compound, symmetry, case, theory, result, experiment
CaNi4As4, P4/mmm, -, r2SCAN+rVV10, net spin moment 0.00 μB/atom, -
Gd2O2Te (gadolinium oxytelluride), I4/mmm, -, r2SCAN+rVV10, computed minimum direct energy gap 2.03 eV, -
LiDyF4, I4_1/a, -, r2SCAN, density 5.73 g cm⁻³; energy relative to the most stable decomposition products -8 meV/atom, -
MnNbI6, P312, -, r2SCAN+U+rVV10, density 5.18 g cm⁻³; energy relative to the most stable decomposition products 28 meV/atom; DOS(E_F) 0.35 per eV per atom, -
Pb2La2O7, Fd-3m, -, r2SCAN, formation enthalpy -2.33 eV per atom, -
Tl, Im-3m, -, LDA, C44 14.31 GPa; Poisson's ratio (Voigt–Reuss–Hill average) 0.413; polycrystalline longitudinal sound velocity 2.090 km s⁻¹; v_t (polycrystal) 0.805 km s⁻¹; θ_D from elastic constants 90.44 K, "C44 = 12 GPa (at 523 K, by inelastic neutron scattering); Tl (P63/mmc): Poisson's ratio = 0.45 (polycrystal, 295 K), longitudinal speed of sound = 1630 m/s (293 K), transverse speed of sound = 480 m/s; Tl (hexagonal, P63/mmc): Debye temperature = 100 K"
GaBPSb, P3m1, -, PBE0@PBE, computed band gap 1.90 eV, -
Fe3V3O10, P-1, -, r2SCAN+U, density 4.82 g cm⁻³; energy relative to the most stable decomposition products 27 meV/atom, -
Be2Zn2P3, R-3m, -, r2SCAN, density 3.56 g cm⁻³; energy relative to the most stable decomposition products 99 meV/atom; cohesive energy 3.17 eV per atom; DOS(E_F) 0.22 per eV per atom, -
Cu3Au-type Zr3In(110), -, -, PBE, WF 3.88 eV, -
RuSe2 (ruthenium diselenide), Pa-3, -, PBEsol, volume per atom 17.3 Å³/atom, volume = 17.42 Å³/atom (diffraction)
ordered Sc0.5In0.5N, P4/mmm, "[001], [110] shear strain component = +1.8%", LDA, strain energy E_s 1.574 meV/atom; shear stress τ 2.396 GPa, -
RaBe2N2, I4/mcm, -, HSE06, computed band gap 1.81 eV, -
CdIn, Fd-3m, -, PBEsol, formation enthalpy 0.07 eV per atom, -
CoAl3, Pm-3m, "Pb_Al, 1 out of 24", revPBE, electronic density of states near the Fermi level (within about 0.4 eV) 0.454 states/eV per atom, -
TlSiTe2, Pbam, -, r2SCAN, density 5.81 g cm⁻³; cohesive energy 3.03 eV per atom, -